Calculations on TiTaCo6 (#25) with PBEsol+DMFT yield a Sommerfeld coefficient γ of 64.728 mJ/(mol K²).
With r2SCAN, we obtain for Cr2MnGeN (#25) an energy above hull (E_hull) of 79 meV/atom, a cohesive energy per atom of 4.10 eV atom⁻¹, a N(EF) of 0.42 per eV per atom, a band value of the electronic specific heat coefficient of 4.90 mJ/(mol K²) and a density ρ of 6.38 g/cc.
With PBEsol+DMFT, we obtain for V3MnAl2C2 (#156) a Sommerfeld coefficient γ of 29.904 mJ/(mol K²).
Calculations on La2Fe2Sn2C (#12) with r2SCAN yield an energy above hull (E_hull) of 102 meV/atom, a cohesive energy per atom of 4.90 eV atom⁻¹, a N(EF) of 0.17 per eV per atom, a band value of the electronic specific heat coefficient of 2.80 mJ/(mol K²), a density ρ of 7.00 g/cc and a heat of formation with spin-orbit effects included of -0.425 eV atom⁻¹.
Calculations on Ag2Sn2Bi (#127) with r2SCAN yield an energy above hull (E_hull) of 199 meV/atom, a cohesive energy per atom of 2.71 eV atom⁻¹, a N(EF) of 0.47 per eV per atom, a band value of the electronic specific heat coefficient of 5.50 mJ/(mol K²), a density ρ of 9.16 g/cc and a heat of formation with spin-orbit effects included of 0.206 eV atom⁻¹.
With r2SCAN, we obtain for La2Ni2Ir (#71) an energy above hull (E_hull) of 29 meV/atom, a cohesive energy per atom of 5.33 eV atom⁻¹, a N(EF) of 0.91 per eV per atom, a band value of the electronic specific heat coefficient of 10.75 mJ/(mol K²), a density ρ of 9.91 g/cc and a heat of formation with spin-orbit effects included of -0.465 eV atom⁻¹.
Calculations on SrCaTe2 (R-3m) with r²SCAN+rVV10 yield a vibrational entropy at 50 K of 26.4 J/(mol K), a vibrational entropy at 100 K of 71.2 J/(mol K), a vibrational entropy at 200 K of 132.4 J/(mol K), a vibrational entropy at 298 K of 170.4 J/(mol K), a vibrational entropy at 600 K of 239.2 J/(mol K) and a vibrational entropy at 1000 K of 290.0 J/(mol K).
With r2SCAN, we obtain for RbEu3F10 (Fm-3m) a CV at 50 K of 76 J/(mol K), a CV at 100 K of 175 J/(mol K), a CV at 200 K of 276 J/(mol K), a CV at 298 K of 312 J/(mol K), a CV at 600 K of 339 J/(mol K) and a CV at 1000 K of 346 J/(mol K).
With r2SCAN, we obtain for Zr3N2S (#194) an energy above hull (E_hull) of 77 meV/atom, a cohesive energy per atom of 6.78 eV atom⁻¹, a N(EF) of 0.26 per eV per atom, a band value of the electronic specific heat coefficient of 3.66 mJ/(mol K²) and a density ρ of 6.68 g/cc.
With r²SCAN+rVV10, we obtain for LaPS4 (#142) a vibrational entropy at 50 K of 19.2 J/(mol K), a vibrational entropy at 100 K of 56.4 J/(mol K), a vibrational entropy at 200 K of 121.2 J/(mol K), a vibrational entropy at 298 K of 169.8 J/(mol K), a vibrational entropy at 600 K of 265.8 J/(mol K) and a vibrational entropy at 1000 K of 340.2 J/(mol K).
With PBEsol+DMFT, we obtain for BaMoS3 (#221) a Sommerfeld coefficient γ of 8.295 mJ/(mol K²).
With r²SCAN+rVV10, we obtain for Ba3Al2P4 (#62) a CV at 50 K of 67.5 J/(mol K), a CV at 100 K of 128.7 J/(mol K), a CV at 200 K of 185.4 J/(mol K), a CV at 298 K of 204.3 J/(mol K), a CV at 600 K of 218.7 J/(mol K) and a CV at 1000 K of 222.3 J/(mol K).
With r2SCAN, we obtain for CaCePd2P2 (#164) an energy above hull (E_hull) of 0.0 meV/atom, a cohesive energy per atom of 4.78 eV atom⁻¹, a N(EF) of 0.67 per eV per atom, a band value of the electronic specific heat coefficient of 9.54 mJ/(mol K²) and a density ρ of 6.32 g/cc.
Calculations on Er2Ni2Ga (#71) with r2SCAN yield an energy above hull (E_hull) of 0.0 meV/atom, a N(EF) of 0.53 per eV per atom, a band value of the electronic specific heat coefficient of 6.30 mJ/(mol K²) and a density ρ of 9.81 g/cc.
Calculations on SrBe2PAs (I4mm) with r2SCAN yield a min. optical phonon freq. at Γ (imag. as negative) of 96.76 1/cm, a mean linear expansion coefficient α at room temperature of 13.73 10⁻⁶/K, a CTE perpendicular to c at room temperature of 13.29 10⁻⁶/K, a c-axis coefficient of thermal expansion (CTE) at room temperature of 14.59 10⁻⁶/K, a thermodynamic Grüneisen parameter γth at room temperature of 1.453 and a Cp at room temperature of 108.00 J/(mol K).
With PET-MAD, harmonic, at constant volume, on a structure that the potential relaxed and DFT didn't, we obtain for Bi2SnTe5 (P-3m1) a harmonic phonon heat capacity at 298 K calculated with a machine-learned potential of 196.8 J/(mol K).
As measured, In2O3 (R-3c) has a volume of 12.61 Å³/atom (diffraction), a density of 7.31 g/cm³ (corundum type, calculated from cell) and a bulk modulus of 215.1 GPa (hexagonal). As measured, In2O3 (Ia-3) has a heat capacity of 92 J/(mol K) (298.15 K). Calculations on corundum-type In2O3 (R-3c) with r2SCAN yield an average atomic volume at room temperature of 12.87 Å³/atom, a density at room temperature of 7.16 g/cc, a static bulk modulus B0 of 173 GPa, a 0 K bulk modulus of 169 GPa, a 300 K bulk modulus of 167 GPa and a constant-pressure heat capacity at room temperature of 100.5 J/(mol K).
With PBEsol+DMFT, we obtain for Lu2CuN3 (#71) (keeping the La2CuN3 lattice) a Sommerfeld coefficient γ of 7.038 mJ/(mol K²).
Calculations on amorphous Si–C–N–H (47 at.% Si, 30 at.% C, 17 at.% N and 6 at.% H, 2.497 g/cc) with r²SCAN+rVV10 (remark: a learned potential made the glass) yield a S_vib(300 K) of 1.31 k_B per atom and an E_ZPE of 106 meV/atom.
Calculations on La5Rh2Ga5 (C2/m) with r2SCAN yield an energy above hull (E_hull) of 104 meV/atom, a cohesive energy per atom of 4.42 eV atom⁻¹, a N(EF) of 0.80 per eV per atom, a band value of the electronic specific heat coefficient of 22.7 mJ/(mol K²) and a density ρ of 6.96 g/cc.
Calculations on Pd5AgP2 (Immm) with r2SCAN yield an energy above hull (E_hull) of 46 meV/atom, a cohesive energy per atom of 4.17 eV atom⁻¹, a N(EF) of 0.39 per eV per atom, a band value of the electronic specific heat coefficient of 7.36 mJ/(mol K²) and a density ρ of 9.29 g/cc.
With r2SCAN, we obtain for ordered CaRhGe0.5Si0.5 (#99) an energy above hull (E_hull) of 48 meV/atom, a cohesive energy per atom of 4.79 eV atom⁻¹, a N(EF) of 0.46 per eV per atom, a band value of the electronic specific heat coefficient of 3.30 mJ/(mol K²) and a density ρ of 5.39 g/cc.
With r2SCAN, we obtain for AuSn3 (#121) an energy above hull (E_hull) of 121 meV/atom, a cohesive energy per atom of 3.25 eV atom⁻¹, a N(EF) of 0.41 per eV per atom, a band value of the electronic specific heat coefficient of 3.84 mJ/(mol K²), a density ρ of 9.22 g/cc and a heat of formation with spin-orbit effects included of 0.044 eV atom⁻¹.
Calculations on NbZn16 (#63) with r2SCAN yield an energy above hull (E_hull) of 0.0 meV/atom, a cohesive energy per atom of 1.82 eV atom⁻¹, a N(EF) of 0.21 per eV per atom, a band value of the electronic specific heat coefficient of 8.7 mJ/(mol K²) and a density ρ of 7.68 g/cc.